Computed values

crystal  symmetry  theory  result  observed
chalcopyrite GaAgS2  I-42d  r²SCAN  αV/3 at 300 K 7.2 ×10⁻⁶ K⁻¹; average linear CTE (300–1000 K) 8.0 ×10⁻⁶ K⁻¹; mean linear CTE at 300 K (full QHA) 7.5 ×10⁻⁶ K⁻¹; mean Gruneisen coefficient γ(300 K) 0.83; (∂P/∂T)_V at 300 K 1.5 MPa/K; zero-point lattice expansion ΔV/V 0.49 % of volume  linear thermal expansion coefficient 3.33 10⁻⁶/K (chalcopyrite, 301 K, average over axes, X-ray powder diffraction)
beta-GaS  P63/mmc  r²SCAN+rVV10  αV/3 at 300 K 9.3 ×10⁻⁶ K⁻¹; average linear CTE (300–1000 K) 10.0 ×10⁻⁶ K⁻¹; mean linear CTE at 300 K (full QHA) 10.0 ×10⁻⁶ K⁻¹; mean Gruneisen coefficient γ(300 K) 0.42; (∂P/∂T)_V at 300 K 0.72 MPa/K; zero-point lattice expansion ΔV/V 0.49 % of volume  -
Bi2MnTe4  R-3m  r²SCAN+rVV10  αV/3 at 300 K 14.8 ×10⁻⁶ K⁻¹; average linear CTE (300–1000 K) 15.0 ×10⁻⁶ K⁻¹; mean Gruneisen coefficient γ(300 K) 1.04; (∂P/∂T)_V at 300 K 1.3 MPa/K; zero-point lattice expansion ΔV/V 0.29 % of volume; V(300 K) 32.39 Å³ per atom  volume 31.69 Å³/atom (diffraction)